Mn0.733Sc0.267Ni (space group Pm-3m), random alloy / DFT (r2SCAN) / average Mn–Ni bond length 2.57 Å / average Sc–Ni bond length 2.63 Å
tetragonal Ta3Nb4Ru (space group P4/mmm) / DFT (r2SCAN) / bulk modulus B 205 GPa
cubic ScMgZnGa (space group F-43m) / DFT (r2SCAN) (remark: metallic, and in good metals electrons carry most of the heat) / ratio of bulk to shear moduli (K/G) 1.55 / compressional wave velocity 5.32 km s⁻¹ / shear wave velocity 3.13 km s⁻¹ / average sound speed v_avg 3.47 km s⁻¹ / Debye temperature θD 396 K / theoretical minimum κL 0.94 W/(m K)
tetragonal Mn3Fe3Co2Ni2 (space group P4mm), -2.25% equibiaxial strain in (001) / DFT (PBEsol) (remark: doubtful) / density of states within about 0.2 eV of the Fermi energy 1.380 states/eV per atom / spin polarisation in the vicinity of the Fermi level 9.93 % / highest spin moment of any atom 2.142 Bohr magnetons / strain energy 9.387 meV atom⁻¹ / average in-plane normal stress (+ tensile, − compressive) -7.230 GPa
FeOCl-type ZrNBr / r2SCAN+rVV10 / shear modulus of elasticity 30.2 GPa / Young's modulus (Y) 73.5 GPa / Poisson's ratio 0.22 / mass density 4.77 g cm⁻³ / bulk modulus under hydrostatic loading 28.6 GPa / AU 5.7
Sr2Ag2Zn3 (space group C2/m) / DFT (r2SCAN) / free-carrier plasma frequency 4.57 eV / √⟨v_F²⟩ 6.12 ×10⁵ m/s / electrical resistivity times electron MFP 15.8 ×10⁻¹⁶ Ω m² / ωp,min 2.88 eV / plasma frequency along the direction where it is highest 5.33 eV / ρλ product along the best axis 11.7 ×10⁻¹⁶ Ω m²
tetragonal TaW7 (space group P4/mmm) / DFT (r2SCAN) / ωp (E ∥ a) 6.3 eV / ħω_p,c 6.2 eV
Na2CaCeSe4 (space group P2/m) / hybrid DFT (HSE06) / calculated smallest direct band-gap energy Eg,dir 2.02 eV / calculated E_gap with SO coupling 1.61 eV / calculated Eg^dir (with SOC) 1.86 eV
tetragonal La2Ir4InGa3 (space group P-4m2) / DFT (r2SCAN) / real part of the dielectric function at 633 nm 2.1 / imaginary permittivity ε″ at 633 nm 23
orthorhombic Pb2(VO)3(SeO3)5 (space group Pnma) / DFT (r2SCAN) / formation energy per atom -1.50 eV atom⁻¹
K3PtH5 (space group P4/mbm) / DFT (r2SCAN) (remark: the crystal is unstable) / energy cost of H2 loss 1.09 eV per molecule
orthorhombic Ca3SbAs (space group Pmmn), hole transport / r2SCAN + SOC (remark: The undoped crystal's own electrons and holes change the coefficient by 10 μV/K or more up to 10¹⁸ per cm³ at 900 K, and the second set's often at heavier doping and lower temperature too. Those values hang on the gap, and on giving electrons and holes the same relaxation time. r2SCAN usually makes a gap too narrow. HSE06 gives these bands a gap of 1.19 eV) / thermoelectric power at 600 K and a carrier density of 1e+18 cm⁻³ 561 μV/K / thermoelectric power at 600 K and a carrier density of 1e+19 cm⁻³ 364 μV/K / thermoelectric power at 600 K and a carrier density of 1e+20 cm⁻³ 181 μV/K / thermoelectric power at 600 K and a carrier density of 1e+21 cm⁻³ 58 μV/K
orthorhombic Co5Ir (space group Cmmm) / DFT (r2SCAN) / magnetic moment at the Ir site 0.84 Bohr magnetons
orthorhombic NiGe (space group Pnma) / DFT (r2SCAN) / average linear CTE at 100 K 7.3 ppm/K / average linear CTE at 200 K 11.1 ppm/K / average linear CTE at 300 K 12.1 ppm/K / average linear CTE at 400 K 12.6 ppm/K / average linear CTE at 500 K 12.8 ppm/K / average linear CTE at 700 K 13.0 ppm/K
cubic ScO (space group Fm-3m) / DFT (r2SCAN) / R(450 nm) 85 % / R(550 nm) 90 % / R(633 nm) 92 % / R(650 nm) 93 %
monoclinic CuP2S6 (space group C2/c) / hybrid DFT (HSE06) / maximum absolute site-projected moment within Cu spheres 0.39 Bohr magnetons
monoclinic CsH2AsO3S (space group Cm) / DFT (r2SCAN) / hole effective mass mh* at 2° from [100] 4.3 m_0 / mh* (∥ b) 9.6 m_0 / m* of holes at 2° from the normal to (001) 28 m_0
trigonal RbKSn2As2 (space group P3m1) / hybrid DFT (HSE06) / calculated smallest direct band-gap energy Eg,dir 0.84 eV / calculated E_gap with SO coupling 0.79 eV / calculated Eg^dir (with SOC) 0.81 eV
tetragonal TaV3P2 (space group I4mm) / DFT (PBEsol) (remark: without LO-TO splitting) / highest optical phonon frequency at Γ 436 1/cm
ZrRuGa5 (space group P4/mmm) / DFT (r2SCAN) / mean imaginary part of the interband dielectric function from 800 to 2500 nm 25
CaV3Sb4 (space group Fmmm), dilute Al solute / DFT (r2SCAN) (remark: it replaces Sb) / E_sol at the solubility limit 0.48 eV / volume change ΔV -9.7 Å³ per solute atom
9R-BaRuO3 (space group R-3m), pH: 7 / a Pourbaix diagram (r2SCAN, with tabulated energies of ions and oxides) / thermodynamic driving force for aqueous decomposition at pH 7 and a potential of 1.23 V 0.26 eV atom⁻¹ / mole fraction of constituent elements other than O and H leached or evolved as gas at 1.23 V, pH 7 50 % / volume ratio of oxygen-containing solid products to the parent phase at pH 7 and 1.23 V 0.5
vysotskite (PdS) (space group P4_2/m) / BEEF-vdW / a 6.572 Å / lattice parameter c 6.713 Å; vs experiment: a = 6.44, c = 6.64 Å (PdS type)
rhombohedral Br (space group R-3m) / AFQMC / cohesive energy Ec 1.322 eV atom⁻¹; vs experiment: Br (solid, Cmce): cohesive energy 1.222 eV per atom (0 K)
CoAlSi (space group F-43m) / DFT (LDA) / frequency of the lowest Γ-point optical mode (negative values denote imaginary frequencies) 301.2 1/cm
tetragonal AgCu2TaSe4 (space group P-42m), electron carriers / HSE06 + SOC / largest ratio of power factor to scattering time at 300 K with a thermopower of at least 100 μV/K in magnitude 12 ×10¹⁰ W/(m K² s)
AcFeO3 (space group Imma) / r2SCAN+U / magnitude of the Fe spin magnetic moment with spin-orbit coupling 3.92 Bohr magnetons
monoclinic Cu(HSeO3)2 (space group P2_1/c) / hybrid DFT (HSE06) / maximum absolute site-projected moment within Cu spheres 0.76 Bohr magnetons
AgCu2AsTe4 (space group I-4), (123) surface / r2SCAN+rVV10 / surface energy 0.42 J m⁻²
monoclinic Ba2Pt3NbO12 (space group C2) / hybrid DFT (HSE06) / calculated band gap in one spin channel 2.92 eV
tetragonal VRh (001) (space group P4/mmm), terminated by V over Rh / DFT (r2SCAN) / vacuum work function 4.72 eV
Ni3Al2B2 (space group Cmmm) / DFT (r2SCAN) / free-carrier plasma frequency 4.91 eV / √⟨v_F²⟩ 5.99 ×10⁵ m/s / electrical resistivity times electron MFP 12.8 ×10⁻¹⁶ Ω m² / ωp,min 4.40 eV / plasma frequency along the direction where it is highest 5.26 eV / ρλ product along the best axis 11.4 ×10⁻¹⁶ Ω m²